Simulation summary

[r2SCAN meta-GGA] tetragonal RuLaSi [P4/nmm]: volume = 21.6 Å³ per atom [observed: volume 20.92 Å³/atom (diffraction)]
[r2SCAN meta-GGA] Heusler GaCu2Sc: volume = 14.4 Å³ per atom [observed: volume 14.59 Å³/atom (diffraction)]
[r2SCAN meta-GGA] trigonal Tc2BH [P-3m1]: volume = 9.3 Å³ per atom
[PET-OMat-S (machine-learned potential)] tetragonal AlAgRuNb [I-4m2]: volume = 16.1 Å³ per atom
[DFT (PBEsol)] wurtzite ZnO, biaxially strained by -2.25% in the (0001) plane: volume = 11.5 Å³ per atom [observed: unstrained ZnO (P63mc): volume 11.90 Å³/atom (293 K, diffraction)]
[LAK] L12 Al3Hf: volume = 17.0 Å³ per atom
[r2SCAN+rVV10] orthorhombic AgLi2As [Cmcm]: volume = 17.5 Å³ per atom
[MACE-MPA-0 (machine-learned potential)] TiSe2 [I41/amd]: volume = 23.2 Å³ per atom [observed: TiSe2 (P-3m1): volume 21.60 Å³/atom (diffraction)]
[DFT (PBE)] Ru2CoNi [P4/mmm]: volume = 12.5 Å³ per atom
[DFT (PBEsol)] AlBNAs [R3m], +0.8% biaxial strain in the (10-10) plane: volume = 12.6 Å³ per atom
[PET-OMAD-S (machine-learned potential)] cubic BaCl2: volume = 31.7 Å³ per atom [observed: volume 32.95 Å³/atom (diffraction)]
[r2SCAN+U] tetragonal AuCoCs2F6 [I4/mmm]: volume = 17.4 Å³ per atom